[DFT (PBE)] Co3In2S2 (space group R-3m): average volume per atom = 16.0 Å³ per atom [experiment: volume 15.93 Å³/atom (diffraction)]